First-principles data

| Crystal | Symmetry | System | Theory | Result | observed |
|---|---|---|---|---|---|
| rhombohedral IrO3 | R-3c, #167 | - | r2SCAN meta-GGA | absorption cross section per unit volume of a small sphere in water from 400 to 700 nm 29 μm²/μm³; absorption cross section per unit volume of a small sphere in water from 700 to 1350 nm 9.1 μm²/μm³ | - |
| Hf3TiO8 | P-1 | interstitial H, in the growth that favours it most | r²SCAN with HSE06 band edges | charge-state +1 formation energy (EF at the VB maximum) -1.90 eV; charge-state 0 formation energy (EF at the VB maximum) 1.88 eV; charge-state -1 formation energy (EF at the VB maximum) 5.87 eV | - |
| triclinic Zn3In2O6 | P1, #1 | - | r2SCAN meta-GGA | shear modulus 45.6 GPa; Young modulus 124 GPa; ν 0.36; mass density 6.26 g cm⁻³; B 144 GPa; universal anisotropy index (5G_V/GR + KV/KR − 6) 0.14 | - |
| ReAlSn | P4/nmm | - | DFT (PBEsol) | lowest optical phonon frequency at Γ (imaginary shown as negative) 103.5 1/cm | - |
| P2_13 cobalt monosilicide (100) deposited on Pm-3m Mg3NF3(100) | - | - | r²SCAN+rVV10 | minimum interfacial distance 2.12 Å; interface dipole Δ 1.74 eV | - |
| monoclinic C13H19NO2 | Cc, #9 | - | HSE06 hybrid DFT | calculated bandgap energy 4.9 eV | - |
| rhombohedral CrSiTe3 | R-3, #148 | - | r²SCAN+rVV10 | frequency of the highest phonon mode 516 1/cm; mean phonon frequency 172 1/cm; Debye temp. (from avg. phonon frequency) 330 K; maximum phonon gap 145 1/cm; vibrational zero-point energy 31.9 meV per atom; specific heat cv at 298 K 0.250 J g⁻¹ K⁻¹ | Debye temperature = 254 K (trigonal layered van der Waals, calorimetric, low-temperature heat capacity) |
| tetragonal NaAlSi | P4/nmm, #129 | - | DFT (PBEsol) | mean density of states in a window of roughly ±0.2 eV centred on EF 0.145 states/eV per atom | - |
| rhombohedral In6TeO12 | R-3, #148 | substitutional Gd on the In site (Gd_In) | r²SCAN with HSE06 band edges | 0–0 transition energy for electron capture starting from charge state +1 2.21 eV; E_rel (e⁻ capture at q = +1) 0.93 eV; mean phonon energy ħω for electron capture at q = +1 49 meV; lower-bound estimate of the Huang–Rhys parameter S for electron trapping in charge state +1 19.1; classical nonradiative multiphonon (NMP) barrier for electron capture in charge state +1 0.44 eV; emission peak energy for radiative electron capture in charge state +1 1.28 eV | - |
| hexagonal Sc3FeAl3Ge2 | P-62m, #189 | - | r²SCAN+DMFT at 600 K with a fixed double counting | magnetic-ion contribution to the states at the poorer edge of the DMFT gap (0 if there is no gap or a wide band sets it) 0.00 % | - |
| tetragonal CsCeF6 | P4_2/m, #84 | - | r²SCAN with spin–orbit coupling | magnetic anisotropy constant K -0.0026 MJ/m³; magnetic anisotropy energy (MAE) -0.0014 meV per magnetic atom; spin magnetization 0.07 T | - |
| monoclinic Li2CuNiF6 | P2_1/c, #14 | - | r²SCAN+U | formation energy -2.5 eV/atom | - |
| orthorhombic Cd2Ag3 | Immm, #71 | - | TM | cell volume per atom 18 Å^3/atom | - |
| hexagonal Cs3KHf2O6 | P6_3/mcm, #193 | - | r2SCAN meta-GGA | bulk elastic modulus 86 GPa | - |
| orthorhombic SrCaSi3 | Cmcm, #63 | (010) face | r2SCAN meta-GGA | surface formation energy 0.6 J/m2 | - |
| orthorhombic CoMnTiO4 | Imma, #74 | - | r²SCAN+U | mass density 4.75 g cm⁻³; energy relative to the most stable decomposition products 50 meV per atom | - |